crystal & space group & system & functional & result & experimental value \\
\hline
BiSc$_6$Se$_5$ & C2/m, no. 12 & - & r2SCAN & Drude plasma frequency 3.36 eV; Fermi-surface rms average of v$_F$ 4.15 ×10⁵ m/s; figure of merit ρ$_{0λ}$ 19.2 ×10⁻¹⁶ Ω m²; minimum plasma frequency 2.77 eV; largest principal plasma frequency 3.65 eV; ρλ along the most favorable axis 16.9 ×10⁻¹⁶ Ω m² & - \\
chalcopyrite CdSiAs$_2$ & - & - & AFQMC on cohesion (with the RPA's size correction) & auxiliary-field QMC cohesive energy E$_{coh}$ 3.12 eV per atom; ratio of the correlation contribution to the total cohesive energy 53 % & - \\
Li7TaO6 & R3 & -0.75% biaxial strain in the (11-20) plane & DD-RSH-CAM & computed band gap 8.06 eV & - \\
Ba$_3$CuSb$_2$O$_9$ & Cmc2$_1$, no. 36 & - & HSE06 & magnitude of the largest Cu magnetic moment within atomic spheres 0.74 Bohr magnetons & - \\
Na2Cd(SO4)2·2H2O & P21/c & - & r2SCAN & shear modulus μ 18.3 GPa; Young's modulus (Y) 47.9 GPa; Poisson's ratio σ 0.31; volumetric mass density 3.16 g/cc; bulk modulus 41.6 GPa; universal anisotropy factor A$_U$ 0.65 & - \\
TaCrP & Pnma, no. 62 & - & r2SCAN & volume per atom 13.4 Å3/atom & - \\
ordered In$_{0.2}$Al$_{0.8}$N & Imm2, no. 44 & - & PET-OMAD-S (machine-learned potential) & lowest zone-centre optic mode frequency (negative when imaginary) 117.9 1/cm & - \\
SrCuSF & P4/nmm, no. 129 & - & HSE06 & computed minimum direct band gap 2.92 eV & band gap = 3.1 eV \\